At the r²SCAN+rVV10 level, NdTe (100) [Fm-3m] on top of InAs (110) [F-43m] shows a shortest interatomic distance across the interface of 2.94 angstrom and an interface dipole Δ of -0.98 eV.
At the HSE06+BSE level, YGaF6 [Fm-3m] (-2% (001) biaxial strain) shows a binding energy of the lowest Q = 0 exciton of 2.107 eV, an E_opt (first bright exciton) of 7.474 eV and a refractive index n at 589 nm with electron-hole interaction of 1.486.
According to r2SCAN meta-GGA, Y5FeAu2 [Pbam] has a largest sphere-integrated spin magnetisation of 1.29 Bohr magnetons and a ΔE (lowest non-altermagnetic order minus lowest altermagnetic order) of -3.1 meV per magnetic atom.
According to DFT-LDA, NaLi3H4 [Pm-3m] has a v_t (polycrystal) of 5.802 km/s and a Debye temperature (elastic) of 905.6 K.
At the r2SCAN meta-GGA level, stannite-type Cu2HgGeS4 (applied [001]–[110] shear of +1.12%) shows a wavenumber of the lowest-lying optical phonon at the Brillouin zone centre (negative if imaginary) of 44.48 cm⁻¹.
At the r2SCAN meta-GGA level, La7Co2Ag2 [Imm2] shows an unscreened Drude plasma energy of 1.96 eV, a smallest principal value of unscreened ħω_p of 1.45 eV, a lowest plasmon frequency of 10.67 eV, a localized surface plasmon resonance quality factor −ε_1/ε_2 at 633 nm of 0.42, a total solar absorptance of an opaque surface of 35 % and a daylight transmittance of a 10 nm film of 24 %.
According to HSE06 hybrid DFT, the (10-10) surface of BaCu2GeS4 [P3121] (ending in S over S and BaCu, from the bulk band edges) has a surface EA of 2.8 eV.
At the r2SCAN meta-GGA level, PdSe [P42/m] shows an average volume per atom of 20 Å3/atom. In the lab, PdSe (P42/mbc) shows a volume of 19.50 Å³/atom (153 K, diffraction).
According to r²SCAN with HSE06 band edges, substitutional F on the O site in SrV2O6 [C2/m] (4i, frac. coords. 0.32 0 0.85, growth conditions minimizing the defect's E_form) (remark: The perfect crystal gains by a distortion that a defect or a carrier set off in another calculation, so it is probably unstable at 0 K, and these numbers are for the undistorted form) has a defect formation energy with E_F halfway between the VBM and CBM of -0.41 eV.
At the r²SCAN+rVV10 with HSE06 band edges level, LaAlO3 (110) [Pm-3m] on top of Ca2GeO4 (010) [Pnma] shows a VBO (film relative to the substrate) of 0.934 eV and a CBO (film relative to the substrate) of 0.350 eV.
According to r2SCAN meta-GGA, ScMg2Zr [P4mm] has a reflectance at 450 nm of 63 %, a reflectance at 550 nm of 63 %, a reflectance at 633 nm of 61 % and a reflectance at 650 nm of 62 %.
According to r²SCAN+rVV10, Nb3Si2 (110) [P4/mbm] on top of SrBi2O4 (100) [C2/m] has a shortest interatomic distance across the interface of 1.63 angstrom and an interface dipole Δ of 2.21 eV.
At the r2SCAN meta-GGA level, TiFe3CoAu [R3m] (remark: doubtful) shows a DOS near E_F (about ±0.4 eV) of 0.690 states/eV per atom, a spin polarisation of the electronic states near the Fermi level of -52.56 %, a maximum zone-centre phonon frequency ω_max of the modelled cell of 367.3 cm⁻¹, a largest single-site spin moment (m_max) of 2.735 Bohr magnetons and a TiCo4Au–TiFe4Au mixing energy (F-43m endmembers as reference) of -26.58 meV/atom.
According to r²SCAN+rVV10, C12H14O4Zn [Cc] has a modulus of elasticity in shear of 11.1 GPa, an E-modulus of 28.5 GPa, a Poisson coefficient of 0.28, a ρ of 1.84 g/cm3, a B of 17.4 GPa and a Ranganathan–Ostoja-Starzewski anisotropy index of 2.5.
According to r2SCAN meta-GGA, GeO2 [C2/m] has a formation energy per atom of -1.8 eV/atom. Measurements on GeO2 (phase not stated) find a formation enthalpy of -554.8 kJ/mol, or -1.917 eV/atom (298 K).
At the r²SCANh level, Cs3Sb2Br9 [P-3m1] shows a theoretical direct gap E_g^dir of 2.59 eV. Experimentally, it has an optical gap of 2.66 eV (powder, exciton absorption peak).
At the HSE06 with spin–orbit coupling level, AgCu2PSe4 [I-42m] shows a S (undoped, τ ∝ 1/DOS, 600 K) of -981 μV K⁻¹ and a S (undoped, τ ∝ 1/DOS, 900 K) of -655 μV K⁻¹.
According to r²SCAN with spin–orbit coupling, Ca3B2N4 [C2/m] has a SOC-induced valence-band spin splitting of 0.00 meV, a valence-band spin-splitting coefficient α of 0.00 eV Å, a spin-splitting energy ΔE (CB) of 0.00 meV and a spin-splitting parameter α of the conduction band of 0.00 eV Å.
At the HSE06 hybrid DFT level, InGaAs2 [I-42d] shows a theoretical bandgap of 0.8 eV. As measured, Ga0.5In0.5As (alloy, F-43m) has a band gap of 0.72 eV (polycrystal, 300 K, direct, n = 5e16 to 2.5e18 cm-3, photoconductivity).
At the DFT (PBEsol) level, rock salt BaTe (remark: without LO-TO splitting) shows a top zone-centre optical mode of 96 cm⁻¹.
At the r²SCAN+rVV10 level, K2TlTeS [P21/m] shows a ħω_p of 2.77 eV, an rms band velocity at the Fermi level of 9.08 ×10⁵ m/s, a ρ·λ of 58.1 ×10⁻¹⁶ Ω m², a minimum plasma energy ħω_p of 0.12 eV, a plasma frequency along the direction where it is highest of 4.80 eV and a ρλ product along the best axis of 19.4 ×10⁻¹⁶ Ω m².
According to r2SCAN meta-GGA, Ba2MgAl [Cmcm] has a N(E_F) of 0.65 per eV per atom.
At the HSE06 hybrid DFT level, MnTe2 [R-3m] shows a theoretical bandgap of 0.0 eV.
At the DD-RSH-CAM level, a La antisite on the Ba site in BaLa2ZnS5 [I4/mcm] shows a (0/+) donor level above the valence band of 2.61 eV and a (0/+) donor level below the conduction band of 0.02 eV.
At the r2SCAN meta-GGA level, Ti2VPt [P4/mmm] shows a V spin moment magnitude (with SOC) of 1.35 Bohr magnetons.
According to r2SCAN meta-GGA, La3Pd2Al4 [C2/m] has a NN Pd–Al separation of 2.67 angstrom, a NN La–Al separation of 3.07 angstrom and a NN La–Pd separation of 3.07 angstrom.
At the r2SCAN meta-GGA level, KBa2Os3O12 [R-3m] shows an O 2p electron count per atom (filled states) of 4.8 and an occupied O 2p band center relative to the Fermi level of -4.29 eV.
According to r²SCAN+rVV10, SrTiN2 (001) [P4/nmm] on top of TaBO4 (110) [I41/amd] has an ideal work of separation of 0.64 J/m², a shortest interatomic distance across the interface of 2.65 angstrom and an interface dipole Δ of -2.61 eV.
According to vdW-DF3-opt2, ScLa2 [I4/mmm] has a formation energy per atom of 0.1 eV/atom.
According to DFT (PBEsol), ScNbO4 [C2/m] has a bulk elastic modulus of 164 GPa.
According to HSE06 with spin–orbit coupling, p-type carriers in Cs2SnI6 double perovskite has a 900 K Seebeck coefficient when doped to 1e+18 carriers per cubic centimeter of -109 μV K⁻¹, a 900 K Seebeck coefficient when doped to 1e+19 carriers per cubic centimeter of 434 μV K⁻¹, a 900 K Seebeck coefficient when doped to 1e+20 carriers per cubic centimeter of 318 μV K⁻¹ and a 900 K Seebeck coefficient when doped to 1e+21 carriers per cubic centimeter of 145 μV K⁻¹.
According to r²SCAN+D4, Cd(OH)Cl [P63mc] has a modulus of elasticity in shear of 18 GPa and an E-modulus of 48 GPa.